Formula	Space group	System	experiment	Method	Remark	Result
CsCl3	Pnma	-	-	r²SCAN+rVV10	-	valence-band separation Ev1 − Ev2 0.00 eV
SrAg2SiSe2S2	C2	-	-	r²SCAN shifted to the HSE06 gap	-	theoretical E_onset − Eg 1.39 eV; direct-transition absorption onset at α = 10 × 10⁴ cm⁻¹ 3.33 eV; direct optical absorption coefficient α at λ = 589 nm 0.14 per μm; ideal solar cell efficiency for a 0.5 μm thick absorber with direct absorption only 6.0 %
C15 HfCo2	Fd-3m	-	-	revPBE+D3	-	total magnetic moment per atom 0.34 μ_B/atom
CuMgTeSe3O10	P-1	-	-	r²SCAN+U+rVV10	-	maximum local magnetic moment 0.69 μ_B; magnetization 0.00 T; energy of the lowest non-ferromagnetic order relative to the ferromagnetic state -2 meV per magnetic atom
Ti2NbMo3	Cmmm	-	-	DFT (r2SCAN)	-	electric field gradient (EFG) Vzz at niobium nuclei -0.90 ×10²¹ V/m²; (Vxx − Vyy)/Vzz at the Nb site 0.41; Nb quadrupolar coupling magnitude 6.94 MHz; highest NQR transition frequency for Nb 1.14 MHz
Ba2Ag2TeSeF2	P4mm	-	-	r²SCAN shifted to the HSE06 gap	-	real part of the refractive index at 589 nm with the electric field perpendicular to c 2.60; RI at 589 nm (along c) 2.49
Bi2TeSI2	Pm	-	-	r²SCAN+rVV10	-	distance to the convex hull 30 meV per atom; atomization energy per atom 2.69 eV/atom; density 6.27 g/cm³; energy of formation including the spin-orbit interaction -0.332 eV/atom
zinc blende MgTe	-	antimony substitutional on tellurium	-	r²SCAN+rVV10 with HSE06 band edges	-	zero-phonon line energy E_ZPL for capture of an electron by the defect with charge 0 2.06 eV; dFC (electron capture, initial charge state 0) 0.44 eV; average phonon energy ⟨ħω⟩ for electron trapping at a defect of charge 0 29 meV; lower limit of the Huang-Rhys parameter for electron capture at q = 0 15.4; classical nonradiative multiphonon (NMP) barrier for electron capture in charge state 0 1.48 eV; emission maximum assuming radiative electron capture by a center of charge 0 1.62 eV
PdGa4Al	I4/mcm	-	-	DFT (r2SCAN)	-	C_abs/V of a small sphere in water (400–700 nm) 7.0 μm²/μm³; C_abs/V of a small sphere in water (700–1350 nm) 2.3 μm²/μm³
Sr5CaO6	C2/m	-	-	hybrid DFT (HSE06)	-	theoretical VBM–CBM gap 4.84 eV
PbTiO3	R3c	-	PbTiO3 (P4mm): refractive index 2.668 (ceramic, at 633 nm, 300 K, ellipsometry)	DSH	-	lowest photon energy hν with α ≥ 10 μm⁻¹ 4.914 eV; optical reflectivity at a wavelength of 589 nm 18.53 %; n(589 nm) 2.512; extinction coefficient k at 589 nm 0.000; n(193 nm) 2.779; extinction coefficient k at 193 nm 2.253
Rb2Ni(SO4)2·6H2O	P21/c	-	-	r²SCAN+U	-	shear modulus G 10.6 GPa; E 28.3 GPa; lateral contraction ratio ν 0.33; density 2.62 g/cm³; bulk modulus under hydrostatic loading 28.2 GPa; universal anisotropy 0.81
Sr4Se3S	R-3m	fluorine substitutional on selenium, Wyckoff 6c, x = 0, y = 0, z = 0.25, in the chemical potential limit that most favors the defect	-	r²SCAN+rVV10 with HSE06 band edges	further charges may be stable	formation energy (charge +1, Fermi level at VBM) -1.65 eV; formation energy (charge -1, Fermi level at VBM) 4.73 eV
ThPtSn	F-43m	-	-	HSE06 + SOC	-	σ/τ at zero doping and T = 600 K 0.0016 ×10¹⁸ per Ω m s; σ/τ at zero doping and T = 900 K 0.066 ×10¹⁸ per Ω m s
Ca4PbBi2O2	Pmm2	-	-	AM05	-	minimum optical phonon frequency ω_min at the Γ point (imaginary modes negative) 47.33 cm^-1
ScCr2Zn	P4mm	-	-	DFT (r2SCAN)	-	density 5.63 g/cm³; E_hull (compound itself excluded from the hull) 95 meV per atom; atomization energy per atom 3.23 eV/atom; electronic DOS g(EF) 0.41 per eV per atom
CmSeI	Pmmn	-	-	r²SCAN+rVV10	-	size of the spin moment μS per curium atom with spin-orbit interaction included 6.58 μ_B
LiNbO3-type ZnSnO3	R3c	-	band gap 3.4 eV	r²SCAN+D3(BJ)-ATM	-	theoretical smallest direct gap 2.038 eV
Hf3Ir5B2	P4/mbm	holes	-	HSE06 + SOC	-	maximum power factor divided by relaxation time at 300 K 0.00018 ×10¹⁰ W/(m K² s)
TlBiMnCl6	P-31c	-	-	r²SCAN+U+rVV10	-	largest sphere-integrated spin magnetic moment 4.50 μ_B
monoclinic CsSnCl3(001) surface	-	terminated by Cl over Sn	-	r²SCAN+rVV10	-	surface formation energy 0.15 J/m2
P63/mmc MnBi(10-10) on F-43m ZnTe(110)	-	-	-	r²SCAN+rVV10 with HSE06 band edges	this method failed a lab check: a barrier's change between two metals on one substrate	n-SBH 1.12 eV; p-SBH 0.92 eV
LaPdTe	P-6m2	-	-	r²SCAN+rVV10	-	volume 25.2 Å^3/atom
CaAg2As2	I4/mmm	-	-	DFT (r2SCAN)	-	width of the photon-energy range with hyperbolic dispersion 0.00 eV; mean imaginary part of the interband dielectric function from 800 to 2500 nm 19